DFT results

Within DFT-HSE06, BeCO3 (beryllium carbonate) (No. 146) is found to have an E_f of -1.9 eV/atom. As measured, BeCO3 (phase not stated) has a formation enthalpy of -245 kcal/mol (298.15 K). Within DFT-r2SCAN, IrLaP (No. 109) is found to have an E_f of -1.3 eV/atom. Within DFT-r2SCAN, Ba2BiO4 (I4/mmm) is found to have an E_f of -2.2 eV/atom. Cs2BaTa2O7 (I4/mmm) was studied in DFT-r2SCAN, where its E_f equals -2.9 eV/atom. Within r2SCAN+rVV10, BeSiSe3 (P42/mnm) is found to have an E_f of -0.7 eV/atom. Within DFT-r2SCAN, LaMgSiB3 (P4/mmm) is found to have an E_f of -0.6 eV/atom. cubic Laves phase Pd2Ca was studied in DFT-r2SCAN, where its E_f equals -0.7 eV/atom. GaBP2 (P3m1) was studied in PET-OMat-S (machine-learned potential), where its E_f equals -0.1 eV/atom. SnPO3F (P1) was studied in DFT-PBEsol, where its E_f equals -2.1 eV/atom. Within r2SCAN+rVV10, KPdH4 (Cmmm) is found to have an E_f of -0.1 eV/atom. Cd2Ca2N (No. 166) was studied in DFT-r2SCAN, where its E_f equals -0.6 eV/atom. SnO (P213) was studied in DFT-HSE06, where its E_f equals -1.1 eV/atom. Measurements on SnO (P4/nmm) find a formation enthalpy of -285.8 kJ/mol (298 K, Barin thermochemical tables). Within DFT-PBEsol, delafossite copper gallium oxide (No. 166) is found to have an E_f of -1.4 eV/atom. Within DFT-r2SCAN, Ta3NTe3 (No. 176) is found to have an E_f of -0.3 eV/atom. Within DFT-r2SCAN, Be3MgKF9 (No. 146) is found to have an E_f of -3.5 eV/atom. Ti2AlB6 (R-3m) was studied in PET-OMAD-S (machine-learned potential), where its E_f equals -0.8 eV/atom. Within PET-MAD-S 1.6 (machine-learned potential), HfWRuC (P-6m2) is found to have an E_f of -0.3 eV/atom. ThMnSiN (P4/nmm) was studied in r2SCAN+rVV10, where its E_f equals -1.1 eV/atom. Within DFT-r2SCAN, TaRhW2 (P4/mmm) is found to have an E_f of 0.0 eV/atom. ZnBePt (No. 194) was studied in DFT-r2SCAN, where its E_f equals -0.5 eV/atom. Within r2SCAN+rVV10, Co3TlTeO8 (No. 166) is found to have an E_f of -1.2 eV/atom. VCaP2Se6 (No. 2) was studied in r2SCAN+rVV10, where its E_f equals -0.8 eV/atom. ZnPt3Mg3Ge3 (No. 156) was studied in DFT-r2SCAN, where its E_f equals -0.6 eV/atom. AlScSe3 (No. 40) was studied in HSE06+D3, where its E_f equals -1.4 eV/atom.